Computed values

* Ag5Au5Ga2 (C2/m): r2SCAN meta-GGA formation energy -0.08 eV/atom
* Ba2MgMoO6 (Fm-3m), Al on Mg's site, in the growth that favours it most: r2SCAN with HSE06 band edges (remark: further charges may be stable) formation energy with Fermi level in mid gap -0.80 eV
* TiPdGe (F-43m), -1.5% biaxial strain in the (110) plane: vdW-DF-C09 volume 16.8 Å³/atom [experiment: unstrained TiPdGe (P-62m): volume 15.52 Å³/atom (293 K, diffraction)]
* AlBO3 (C2/c): derived from r2SCAN and from diffusion Monte Carlo on cohesion (with LDA's fixed nodes) cohesive energy per volume by diffusion Monte Carlo 0.863 eV/Å³
* ThHfO4 (P2/c): r2SCAN, of the electrons alone, at long wavelengths birefringence 0.069, refractive index 2.101
* RbAgMnTe2 (Cmme): r2SCAN+rVV10 energy above hull 41 meV/atom, cohesive energy 3.18 eV/atom, density 5.22 g/cm³, formation energy with spin-orbit coupling -0.680 eV/atom
* Be2GeSiP4(101) (I-4): r2SCAN+rVV10 surface energy 1.38 J/m2
* chalcopyrite GaAlAs2, substitutional Si impurity at the Ga site, in the growth that favours it most: r2SCAN with HSE06 band edges (remark: further charges may be stable) formation energy with Fermi level in mid gap 0.51 eV
* K3CaPu2O6 (C2/m): r2SCAN+U magnetisation 0.52 T, spin polarisation at Fermi level 100 %
* monoclinic double perovskite Sr2CrSbO6 (C2/m): DFT (PBEsol) lowest optical phonon at the zone centre (negative if imaginary) 68.20 cm⁻¹
* RbKCu4P2 (I-4m2): r2SCAN+rVV10 formation energy -0.20 eV/atom
* HfNb2Al2 (P4/mbm), Hg substituting for Al, 1 in 12: DFT-LDA (remark: doubtful: it includes the strain energy of another functional's geometry) substitution energy 1.03 eV
* Na2Co(SeO4)2·2H2O (P-1): r2SCAN+U Neel temperature 1.5 K, mean field temperature 6.6 K, Curie Weiss temperature -6.7 K, magnon bandwidth 1.2 meV, fastest magnon speed 0.95 km/s, slowest magnon speed 0.06 km/s
* α-Ta5Si3 (I4/mcm): r2SCAN meta-GGA nearest neighbours (Si–Si) 2.55 Å, nearest neighbours (Ta–Ta) 2.55 Å, nearest neighbours (Ta–Si) 2.64 Å
* Tl2CdSe4 (I-4): r2SCAN+rVV10 distance to the next valence band 0.00 eV
* SnTe2 (P6_3mc), substitutional I impurity at the Te site (site 1 of 2), 1 in 16: r2SCAN-L (remark: doubtful: it includes the strain energy of another functional's geometry) substitution energy -0.82 eV
* Fe3Mn2Pt4Ni3 (P2/m): r2SCAN meta-GGA (remark: doubtful: it includes the strain energy of another functional's geometry) formation energy -0.27 eV/atom
* SrRhF6 (R-3m): DFT (PBEsol) magnetic moment 0.12 μB/atom
* TaRh8 (I4/mmm): r2SCAN meta-GGA width of hyperbolic range 0.00 eV, mean interband ε2 from 800 to 2500 nm 84
* cubic NiO: DFT (PBE) static dielectric constant 27.6 [experiment: static permittivity 11.9 (cubic)]
* CrOCl (Pmmn): r2SCAN+U+rVV10 vibrational free energy (50 K) 62 meV/atom, vibrational free energy (100 K) 61 meV/atom, vibrational free energy (200 K) 52 meV/atom, vibrational free energy (298 K) 35 meV/atom, vibrational free energy (600 K) -53 meV/atom, vibrational free energy (1000 K) -226 meV/atom
* cubic FeRh(110)/tetragonal CrO2(100) junction: r2SCAN+rVV10 work of separation 2.56 J/m², shortest distance across 1.82 Å, contact potential -1.64 eV
* Zr2PtGa8 (P4/mmm): r2SCAN meta-GGA states at the Fermi level 0.30 per eV per atom
* SrSn3I8 (R-3m): r2SCAN+rVV10 exfoliation energy 10.9 meV/Å², exfoliation energy 65 meV/atom, exfoliation energy from a better stacking 11.1 meV/Å²
* AgInGeTe4(001) (I-4): r2SCAN meta-GGA surface energy 0.30 J/m2
* Hg2CdO2(SO4) (P-1), electrons: HSE06 with spin–orbit coupling Seebeck coefficient at 300 K (doping 1e+18 per cm³) -404 μV/K, Seebeck coefficient at 300 K (doping 1e+19 per cm³) -213 μV/K, Seebeck coefficient at 300 K (doping 1e+20 per cm³) -69 μV/K
* Sr2PtIrO6(31-1) (C2/m), outermost layer O, subsurface O, O and Sr: r2SCAN meta-GGA tensile surface stress averaged over directions 0.8 N/m
* trigonal BaMg2P2(0001)/cubic CaF2(111) interface: r2SCAN+rVV10 with HSE06 band edges valence offset (film less substrate) 5.87 eV, conduction offset (film less substrate) -1.87 eV
* SrIn2O4 (Ama2), -0.75% biaxial strain in the (001) plane: HSEsol theoretical band gap 2.67 eV [experiment: unstrained SrIn2O4 (tunnel structure, Pnma): band gap 3.6 eV]
* Tl6Si2O7 (P-3): r2SCAN meta-GGA electrons per atom (filled shells, Tl 6s) 1.7, band centre from the valence band top (filled shells, Tl 6s) -3.91 eV, electrons per atom (filled shells, Tl 6p) 0.7, band centre from the valence band top (filled shells, Tl 6p) -3.14 eV, electrons per atom (filled shells, Si 3p) 0.9, band centre from the valence band top (filled shells, Si 3p) -5.10 eV
* In3PAs2 (I-4m2): SevenNet-0+D3(BJ) (machine-learned potential) volume 27.3 Å³/atom
* Ca5Ge2Te2 (Cmce): r2SCAN+rVV10 hole mass (along c) 2.5 m_e, hole mass (along b) 2.9 m_e, hole mass (along a) 14 m_e